Computed values

| Crystal | Symmetry | System | Theory | Remark | Result | observed |
|---|---|---|---|---|---|---|
| KAgRe2O8 | C2/m, #12 | - | DFT (r2SCAN) | - | energy above hull 48 meV/atom; cohesive energy 5.15 eV/atom; density 5.45 g/cm³; formation energy with spin-orbit coupling -1.674 eV/atom | - |
| chalcopyrite copper indium ditelluride | - | - | r²SCAN+rVV10 | - | highest mode slope 6.3 cm-1/GPa; highest mode Gruneisen parameter 1.89; least Gruneisen parameter of modes from 50 cm-1 -0.5; bulk modulus 52 GPa | bulk modulus = 45 GPa (at room temperature) |
| SrZrPd6 | P4/mmm, #123 | - | DFT (r2SCAN) | metallic, and in good metals electrons carry most of the heat | bulk over shear modulus 2.36; longitudinal sound speed 4.42 km/s; transverse sound speed 2.30 km/s; mean sound speed 2.57 km/s; Debye temperature 296 K; minimum lattice thermal conductivity 0.75 W/(m K) | - |
| Rb2CuCrI6 | P-3m1, #164 | - | DFT-PBEsol | - | formation energy -0.9 eV per atom | - |
| MgCdZnSe3 | P63mc, #186 | (10-10) slab, 3.6 Å film | DFT (r2SCAN) | - | surface electron affinity 3.3 eV | - |
| La4RuSb | P21/m, #11 | - | DFT (r2SCAN) | - | states at the Fermi level 0.78 per eV per atom | - |
| Bi2Sn2Se5 | P-3m1, #164 | negative charge carriers (e⁻) | HSE06 + spin-orbit coupling | - | highest power factor over relaxation time (300 K) 2.3 ×10¹⁰ W/(m K² s); highest power factor over relaxation time (600 K) 6.1 ×10¹⁰ W/(m K² s); highest power factor over relaxation time (900 K) 17 ×10¹⁰ W/(m K² s) | - |
| HfWSe2Te2 | P3m1, #156 | on the lattice of VWSe2Te2 | r²SCAN+rVV10 | - | lowest optical phonon at the zone centre (negative if imaginary) 23.28 cm⁻¹ | - |